DFT results

When O-site B (B(O)) in La5Si3O (P63/mcm) (1 of 4 replaced) is calculated with TASK (remark: doubtful: the run may have ended in a false, metastable or unconverged electronic or spin state), the N(E) within ~0.4 eV of EF is 0.413 states/eV per atom.
We ran r²SCAN on MnRuIn2Sn2 (P4212) and found that its N(E) within ~0.4 eV of EF is 0.499 states/eV per atom, its spin polarization near EF is -19.36 % and its max. atomic spin moment ms is 3.426 μB.
When Bi (Pnma) is calculated with MS1 (remark: doubtful), the N(E) within ~0.4 eV of EF is 0.473 states/eV per atom.
We ran GGA-PBEsol on PbSi7C2Ge6 (Imm2) and found that its N(E) within ~0.4 eV of EF is 0.243 states/eV per atom, its Hill shear modulus is 32.53 GPa, its polycrystalline Young's modulus (Hill) is 84.80 GPa, its Poisson's ratio from the Hill-averaged bulk and shear moduli is 0.303, its polycrystalline longitudinal sound velocity is 4.880 km s⁻¹ and its transverse sound velocity vt of the polycrystalline aggregate is 2.593 km s⁻¹.
When PdC2 (Pa-3) (on the lattice of PdN2) is calculated with SCAN, the N(E) within ~0.4 eV of EF is 0.323 states/eV per atom.
We ran optPBE-vdW on PtTe5 (Cmmm) (remark: doubtful) and found that its N(E) within ~0.4 eV of EF is 0.309 states/eV per atom.
When a neutral C vacancy (V(C)) (site 3 of 3) in TiTa3Nb2C3 (P3m1) (calculated in a cell of 36 atoms) is calculated with HSE, the N(E) within ~0.4 eV of EF is 0.333 states/eV per atom.
We ran HSE on MnGe (P6/mmm) (spins alternating (0001) planes) and found that its N(E) within ~0.4 eV of EF is 0.475 states/eV per atom, its max. atomic spin moment ms is 3.708 μB and its energy difference ΔE with respect to the ferromagnetically initialised state is 156.1 meV per Mn atom. In the lab, MnGe (B20, P213) shows an ordered moment of 1.81 μB (for Mn, neutron powder diffraction).
We ran TASK on HfFeGa5 (P4/mmm) and found that its N(E) within ~0.4 eV of EF is 0.337 states/eV per atom.
We ran EV93 on Ga2PAs (P-3m1) (fixed Al2PAs cell) and found that its N(E) within ~0.4 eV of EF is 0.323 states/eV per atom.
When Nb-site Sr (Sr(Nb)) (6-fold site) in Nb3Si2 (P4/mbm) (1 of 18 replaced) is calculated with GAM, the N(E) within ~0.4 eV of EF is 0.536 states/eV per atom.
When neutral Ru on the Rh site (Ru(Rh)) in RuRhPt6 (P4/mmm) (calculated in a cell of 32 atoms) is calculated with r²SCAN, the N(E) within ~0.4 eV of EF is 1.419 states/eV per atom.
We ran OFR2 on CoPtNi3Al5 (I4/mmm) and found that its N(E) within ~0.4 eV of EF is 0.451 states/eV per atom, its spin polarization near EF is -13.56 % and its max. atomic spin moment ms is 0.879 μB.
We ran HSE on InGaAlTe4 (P-4) (P-4 ordering, 67% unlike pairs) and found that its N(E) within ~0.4 eV of EF is 0.270 states/eV per atom.
When MgZr2In (Cmmm) is calculated with r²SCAN, the N(E) within ~0.4 eV of EF is 0.779 states/eV per atom.
When Hf2Zr2S7Te (Pm) is calculated with DFT-LDA, the N(E) within ~0.4 eV of EF is 0.158 states/eV per atom.
When Co substituting for Ni in YNiP (P63/mmc) (1 in 12) is calculated with r²SCAN, the N(E) within ~0.4 eV of EF is 0.476 states/eV per atom.
When La3Bi6SbAs2 (C2/m) (-0.5% biaxial strain in the (010) plane) is calculated with GGA-PBEsol, the N(E) within ~0.4 eV of EF is 0.540 states/eV per atom, the strain energy per atom is 0.498 meV per atom and the average of the two in-plane principal stresses (tension taken as positive) is -0.614 GPa.
We ran r2SCAN+SOC on Y8SbAs3Te4 (R-3m) and found that its N(E) within ~0.4 eV of EF is 0.364 states/eV per atom.
When V10InGa (C2/m) ((100) plane strained biaxially by +2%, remaining dimensions unchanged) is calculated with GGA-PBEsol, the N(E) within ~0.4 eV of EF is 1.054 states/eV per atom, the strain energy per atom is 13.71 meV per atom and the average of the two in-plane principal stresses (tension taken as positive) is 7.562 GPa.
We ran rev-vdW-DF2 on a 2D sheet of H2CoO2 (120° spin structure) and found that its N(E) within ~0.4 eV of EF is 0.701 states/eV per atom, its max. atomic spin moment ms is 2.484 μB and its relative energy vs. the run started with all spins parallel is 39.20 meV per Co atom.
We ran GGA-PBEsol on HfZrTi2Nb4Ge4 (Amm2) (under 16 GPa pressure) and found that its N(E) within ~0.4 eV of EF is 0.487 states/eV per atom.
We ran HSE on CoRh6Ni (I4/mmm) and found that its N(E) within ~0.4 eV of EF is 0.743 states/eV per atom, its spin polarization near EF is -27.41 % and its max. atomic spin moment ms is 2.470 μB.
We ran r²SCAN on Co3PdNi8 (C2/m) and found that its N(E) within ~0.4 eV of EF is 0.991 states/eV per atom, its spin polarization near EF is -72.72 %, its highest Gamma-point phonon wavenumber of the calculated cell is 302.1 cm^-1, its max. atomic spin moment ms is 2.029 μB and its mixing enthalpy with respect to I4/mmm CoNi2 and I4/mmm PdNi2 is 25.43 meV per atom.
We ran GGA-PBEsol on SrCrNiP2 (I-4m2) and found that its N(E) within ~0.4 eV of EF is 0.646 states/eV per atom.
When Ga-site Pb (Pb(Ga)) in MgLaPd2Ga (I-4m2) (1 of 5 replaced) is calculated with r2SCAN+rVV10, the N(E) within ~0.4 eV of EF is 0.565 states/eV per atom.
When CaPd2Zn2 (P4/mbm) is calculated with HSE, the N(E) within ~0.4 eV of EF is 0.280 states/eV per atom.
When a neutral Zr vacancy (V(Zr)) (site 1 of 3) in Zr3NbAl12 (P4mm) (calculated in a cell of 64 atoms) is calculated with r²SCAN, the N(E) within ~0.4 eV of EF is 0.274 states/eV per atom.
We ran PBEsol+U on NiCu3 (P4/mmm) and found that its N(E) within ~0.4 eV of EF is 0.402 states/eV per atom.
When ZrRhPdAu (Pmmm) is calculated with HSE12s (remark: doubtful: the average over energy may be far from the value at the Fermi level itself, and can even change the other way), the N(E) within ~0.4 eV of EF is 0.257 states/eV per atom.
When Pd4Pt4Si3Ge (I4mm) is calculated with MN15-L, the N(E) within ~0.4 eV of EF is 0.193 states/eV per atom.
When NbW5Mo2 (I4/mmm) is calculated with r²SCAN, the N(E) within ~0.4 eV of EF is 0.419 states/eV per atom.